{"compound": "Ti-V-Ir compound Ti5VIr6", "space_group": "#71", "method": "DFT-r2SCAN", "N_3d(EF) of Ti in states/(eV·Ti atom)": 0.51, "N_3d(EF) of V in states/(eV·V atom)": 0.51, "N_5d(EF) of Ir in states/(eV·Ir atom)": 0.17}
{"compound": "2H-cuprous ferrite", "method": "r²SCAN+U", "specific heat (300 K) [J/g·K]": 0.527}
{"compound": "silver tin iridium sulfide (AgSnIrS3)", "space_group": "#63", "method": "DFT-r2SCAN", "N_4d(EF) of Ag in states/(eV·Ag atom)": 0.021, "N_5s(EF) of Sn in states/(eV·Sn atom)": 0.012, "N_5p(EF) of Sn in states/(eV·Sn atom)": 0.050, "N_5d(EF) of Ir in states/(eV·Ir atom)": 0.10, "N_3p(EF) of S in states/(eV·S atom)": 0.049}
{"compound": "CaMg3(CO3)4", "space_group": "R32", "system": "interstitial Mg", "method": "r²SCAN with HSE06 band edges", "remark": "further charges may be stable", "number of unpaired electrons in the +2 charge state": 0.00, "number of unpaired electrons in the +1 charge state": 1, "number of unpaired electrons in the 0 charge state": 0.00}
{"compound": "Zr2PtS2Se4", "space_group": "#156", "method": "DFT-HSE06", "computed band gap Eg [eV]": 0.63}
{"compound": "MgCrP2O7", "space_group": "#2", "method": "r²SCAN+U", "conduction-band effective mass at 7° from the a axis [mₑ]": 2.0, "conduction-band effective mass at 15° to the b direction [mₑ]": 3.6}
{"compound": "corundum-type Mg4Ta2O9", "method": "DFT-PBEsol", "mean atomic volume [Å^3/atom]": 10.8, "measured": "volume 10.82 Å³/atom (diffraction)"}
{"compound": "Nb-Cu-Ag compound NbCu2Ag", "space_group": "#123", "method": "r²SCAN+SOC", "formation enthalpy [eV atom⁻¹]": 0.11}
{"compound": "Ge4TeSe3", "space_group": "#160", "method": "r²SCAN + spin-orbit coupling", "spin-splitting energy ΔE (VB) [meV]": 200, "coefficient α of the SOC-induced valence-band spin splitting [eV Å]": 1.5, "conduction-band spin splitting [meV]": 12}
{"compound": "mercury cadmium oxide (HgCd2O3)", "space_group": "#44", "system": "conduction electrons", "method": "r²SCAN + spin-orbit coupling", "remark": "The undoped crystal's own electrons and holes change the coefficient by 10 μV/K or more up to 10¹⁹ per cm³ at 300 K, up to 10¹⁹ at 600 K and up to 10²⁰ at 900 K, and the second set's often at heavier doping and lower temperature too. Those values hang on the gap, and on giving electrons and holes the same relaxation time. r2SCAN usually makes a gap too narrow. HSE06 gives these bands a gap of 0.29 eV", "maximum S²σ/τ at 300 K [×10¹⁰ W/(m K² s)]": 2.5, "maximum S²σ/τ at 600 K [×10¹⁰ W/(m K² s)]": 5.1, "maximum S²σ/τ at 900 K [×10¹⁰ W/(m K² s)]": 9.1}
{"compound": "YPt3P", "space_group": "P4mm", "method": "MS-PBEl", "DOS near EF (about ±0.2 eV) [states/eV per atom]": 0.424}
{"compound": "Co4SnSe8", "space_group": "F-43m", "method": "DFT-r2SCAN", "phonon free energy at 50 K [meV atom⁻¹]": 34, "phonon free energy at 100 K [meV atom⁻¹]": 31, "phonon free energy at 200 K [meV atom⁻¹]": 14, "phonon free energy at 298 K [meV atom⁻¹]": -14, "phonon free energy at 600 K [meV atom⁻¹]": -141, "phonon free energy at 1000 K [meV atom⁻¹]": -368}
{"compound": "yttrium chromium iridium oxide (YCrIrO6)", "space_group": "#163", "method": "r²SCAN+U", "band gap pressure coefficient [meV/GPa]": -5.6, "computed ∂Eg/∂(ln V) [eV]": 0.89, "computed hydrostatic deformation potential of the lowest direct gap (dE/d ln V) [eV]": 0.04, "slope of ln(magnetic moment) vs. ln(volume)": 0.53, "bulk modulus B [GPa]": 157}
{"compound": "barium indium antimonide (Ba2InSb2)", "space_group": "#36", "method": "r²SCAN+rVV10", "mean Bader basin volume V_Bader of Ba [Å³]": 32.2, "mean Bader basin volume V_Bader of In [Å³]": 29.9, "mean Bader basin volume V_Bader of Sb [Å³]": 52.2}
{"compound": "HfAu", "space_group": "P4/nmm", "method": "B3LYP", "unit-cell parameter a [Å]": 3.532, "c lattice constant [Å]": 6.467, "measured": "a = 3.46 Å (TiCu type (B11))"}
{"compound": "K3BeCl5", "space_group": "I4/mcm", "method": "r²SCAN+rVV10", "mean atomic volume [Å^3/atom]": 25.1}
{"compound": "YCu2Ge2", "space_group": "I4/mmm", "method": "DFT-r2SCAN", "real relative permittivity (n² − k²) at 633 nm": -1.1, "absorptive part ε2 of the complex permittivity for 633 nm light": 16}
{"compound": "SnPtS2TeSe", "space_group": "C2/m", "system": "-1.2% uniaxial strain along [010]", "method": "rVV10", "strain energy [meV atom⁻¹]": 0.873, "tension-positive uniaxial stress [GPa]": -1.007}
{"compound": "copper uranium selenide (Cu2U3Se7)", "space_group": "#173", "method": "DFT-r2SCAN", "ab-plane hole mass [mₑ]": 1.2, "hole effective mass along the c axis [mₑ]": 0.52}
{"compound": "MnTe2 (manganese ditelluride)", "space_group": "#58", "method": "DFT (LDA)", "DOS near EF (about ±0.2 eV) [states/eV per atom]": 0.437, "maximum local spin moment [Bohr magnetons]": 1.484, "measured": "MnTe2 (cubic, Pa-3): ordered moment 5 μB (for Mn, 4.2 K)"}
{"compound": "Ti-Nb-Co compound TiNb3Co8", "space_group": "#156", "system": "Zr substitutional on Nb (next to 12 Co and 4 Nb), 1 out of 9", "method": "DFT-PBEsol", "DOS near EF (about ±0.4 eV) [states/eV per atom]": 1.428, "spin polarization P close to the Fermi level [%]": -7.54, "total spin magnetic moment of the cell [Bohr magnetons]": 10.24, "maximum local spin moment [Bohr magnetons]": 0.664}
{"compound": "PbSe2 (lead diselenide)", "space_group": "#140", "method": "DFT-HSE06", "computed minimum direct band gap [eV]": 0.73}
{"compound": "Zr2Cr30P19", "space_group": "P-6", "method": "DFT-r2SCAN", "slope of ln(magnetic moment) vs. ln(volume)": 2.33, "bulk modulus B [GPa]": 109}
{"compound": "hafnium nickel arsenide (Hf2Ni9As)", "space_group": "#123", "system": "Nb substitutional on Hf, 1 out of 8", "method": "DFT-PBEsol", "DOS near EF (about ±0.4 eV) [states/eV per atom]": 0.454}